Simulation summary

HSE06 hybrid DFT run on C13H10O4S2 (space group P21/m) finished: calculated smallest valence-to-conduction band separation at the same k-point = 3.06 eV, bandgap calculated with spin–orbit coupling (SOC) = 3.06 eV
HSE06 hybrid DFT run on tetragonal ZnGa2SiSb4 (space group I-42m) finished: calculated smallest valence-to-conduction band separation at the same k-point = 1.12 eV
HSE06 hybrid DFT run on eringaite (Ca3Sc2Si3O12) finished: calculated smallest valence-to-conduction band separation at the same k-point = 6.04 eV
HSE06 with spin-orbit coupling run on potassium red bronze (KMo3O9), on the r2SCAN structure finished: calculated smallest valence-to-conduction band separation at the same k-point = 1.06 eV
HSE06 hybrid DFT run on tetragonal Ca4NpN5 (space group I4/m) finished: calculated smallest valence-to-conduction band separation at the same k-point = 2.57 eV, bandgap calculated with spin–orbit coupling (SOC) = 2.18 eV, calculated smallest direct gap including spin–orbit coupling (SOC) = 2.36 eV
HSE06 hybrid DFT run on rhombohedral CsEuS2 (space group R-3m) finished: calculated smallest valence-to-conduction band separation at the same k-point = 1.51 eV
HSE06 hybrid DFT run on triclinic C16H17ClO (space group P-1) finished: calculated smallest valence-to-conduction band separation at the same k-point = 4.16 eV, bandgap calculated with spin–orbit coupling (SOC) = 4.07 eV
PBEsol-1/2 run on orthorhombic GeS (space group Pnma), on the r2SCAN+rVV10 structure finished: calculated smallest valence-to-conduction band separation at the same k-point = 2.02 eV; vs observed: smallest direct gap = 1.6 eV (single crystal, room-temperature absorption)